DFT results

## Sc5Hf (space group C2/m)
DFT (r2SCAN) results
NN Sc–Sc separation: 3.19 Å
minimum scandium–hafnium bond distance d_min: 3.25 Å

## Ag2Zn3Al3 (space group C2/m, no. 12)
DFT (r2SCAN) results
ε″ (interband, 3 eV): 13
ε″ (interband, 5 eV): 2.3

## HfTi2Zn3 (space group P-3m1, no. 164)
DFT (r2SCAN) results
minimum titanium–zinc bond distance d_min: 2.70 Å
minimum hafnium–zinc bond distance d_min: 2.76 Å

## MgPb2ZnS4 (space group I-4), at 2 GPa
DFT (PBEsol) results
remark: doubtful
hole effective mass (harmonic mean over directions): 1.570 m_0

## double perovskite NaLa2TaO6
DFT (r2SCAN) results
elastic modulus c44: 70.5 GPa
elastic modulus c55: 57.8 GPa
elastic modulus c66: 56.2 GPa
elastic modulus c15: -3.0 GPa
elastic modulus c25: -12.7 GPa
elastic modulus c35: 8.1 GPa

## Rb2Co3AcF12 (space group R-3, no. 148)
hybrid DFT (HSE06) results
calculated band-gap energy: 0.00 eV

## HoSI (space group Pmmn, no. 59)
r2SCAN+rVV10 results
unsigned quadrupole coupling constant (QCC) of I: 189 MHz
highest I NQR frequency: 56.5 MHz

## TiN(110)/1L-phosphorene junction
r2SCAN+rVV10 results
remark: the sheet didn't stay whole
unrelaxed work of adhesion: 1.814 J m⁻²
equilibrium interlayer distance deq: 2.452 Å
work function Φ of the contact: 3.061 eV
vacuum level shift on adding the 2D layer: 1.329 eV

## scheelite-type barium tungstate (space group I41/a, no. 88), ε_biax = +2% in the (001) plane
DFT (r2SCAN) results
lowest zone-center optical phonon frequency (negative if imaginary): 66.54 cm⁻¹
average electronic part of the relative permittivity: 3.234
orientationally averaged refractive index in the long-wavelength limit: 1.798
birefringence Δn (ne − no): -0.001
observed: unstrained BaWO4 (I41/a): refractive index = 1.84

## Pd5Au (space group C2/m, no. 12)
DFT (r2SCAN) results
Fermi-level density of states g(EF) in the presence of SOC: 1.38 per eV per atom

## Ir3CuGa4 (space group I4/mmm, no. 139)
DFT (r2SCAN) results
R(450 nm): 47 %
R(550 nm): 52 %
R(633 nm): 60 %
R(650 nm): 60 %

## CsNdP4O12 (space group P21)
hybrid DFT (HSE06) results
remark: 4f levels left out
calculated band-gap energy: 7.17 eV